Computed values

DFT-r2SCAN predicts that the Mössbauer hyperfine parameters of 193Ir in Mo₄Ir₅Zn in P4/mmm, No. 123 has an average Mössbauer isomer shift (IS) referenced to iridium metal of 0.81 mm/s.
DFT-r2SCAN gives amorphous Zr₀.₃₆Hf₀.₃₄La₀.₃O₁.₈₅ (remark: a learned potential made the glass) a static dielectric constant of 23.558.
PET-MAD-S 1.6 (machine-learned potential) gives TaPt₂ in Immm, No. 71 a mean atomic volume of 15.8 Å³/atom. When TaPt2 (Cmcm) is measured, the volume is 15.90 Å³/atom (diffraction).
r²SCAN+SOC gives InAl3Ga3P4Sb3 in Cm a computed lowest direct bandgap of 0.652 eV.
DFT-r2SCAN predicts that Th₅Pa₃N₈ in R3̄m, No. 166 has a DOS(E_F) (with SOC) of 0.48 per eV per atom.
DFT-r2SCAN predicts that HfFe₄P₂ in P4₂/mnm, No. 136 has a mean Bader atomic volume of hafnium of 13.1 Å3, a mean Bader atomic volume of iron of 10.9 Å3 and a mean Bader atomic volume of phosphorus of 16.0 Å3.
OFR2 gives Cu4Fe3Ni in P-4m2 a net spin moment of 1.08 μB/atom.
vdW-DF gives AgO in P4₂/mmc, No. 131 a DOS within ~0.2 eV of E_F of 0.478 states/eV per atom and an average band velocity magnitude at E_F of 3.355 10⁵ m/s.
Boltzmann equation in r²SCAN+rVV10, with Mn's mass set to 186.2 gives MnAlSi in I4mm, No. 107 (temperature: 300, grain: 20, mass of: Mn, mass: 186.2) a wave-like tunneling fraction of the lattice thermal conductivity at room temperature from the Boltzmann transport equation in r2SCAN with the mass of one element altered of 0.39 %, a four-phonon scattering fraction for heat-carrying modes at room temperature from the Boltzmann transport equation with r2SCAN and an altered atomic mass for one element of 2.3 %, a phonon mean free path at 50% cumulative lattice thermal conductivity at room temperature (BTE, r2SCAN, one element's mass changed) of 61.4 nm, a r2SCAN phonon thermal conductivity in the a direction at room temperature from Boltzmann transport theory with one element's mass artificially altered of 23.72 W/m·K, a r2SCAN lattice thermal conductivity κ_lat in the b direction at room temperature from the Boltzmann transport equation with one element's mass altered of 23.72 W/m·K and a lattice thermal conductivity along the c axis at room temperature (BTE, r2SCAN, one element's mass modified) of 21.88 W/m·K.
DFT-PBEsol predicts that Ca2TiSe4 in Cmmm has a bulk modulus of 41 GPa.
DFT-HSE06 gives W hopping between interstitial positions in ordered zinc-blende SiGe (neutral charge state) (remark: At the highest saddle the closed shell isn't the lowest electronic state; If the spin changes on the way, to 2 unpaired electrons, the barrier in r2SCAN could be as low as 2.16 eV; If the spin changes on the way, to 2 unpaired electrons, the barrier in HSE06 could be as low as 2.18 eV; If the spin changes on the way, to 4 unpaired electrons, the barrier in r2SCAN in the smaller cell could be as low as 2.20 eV) a 3D migration energy barrier E_m of 2.62 eV.
HSE06 + SOC predicts that conduction electrons in Ca₅ZnO₆ in C2/m, No. 12 has a S (300 K, doping 1e+18 cm⁻³) of -377 uV/K, a S (300 K, doping 1e+19 cm⁻³) of -189 uV/K and a S (300 K, doping 1e+20 cm⁻³) of -58 uV/K.
DFT-r2SCAN gives hcp Rh a Rh–Rh nearest-neighbor distance of 2.68 Å.
r²SCAN+rVV10 predicts that KRhHCl₆ in P1, No. 1 has an enthalpy of formation of -1.04 eV per atom.
DFT-r2SCAN gives La₂YGa in Cmcm, No. 63 a net spin moment of 0.14 μB/atom.
DFT-r2SCAN predicts that Chevrel phase MgMo₆S₈ has a mean Bader atomic volume of magnesium of 7.3 Å3, a mean Bader atomic volume of molybdenum of 13.1 Å3 and a mean Bader atomic volume of sulfur of 23.5 Å3.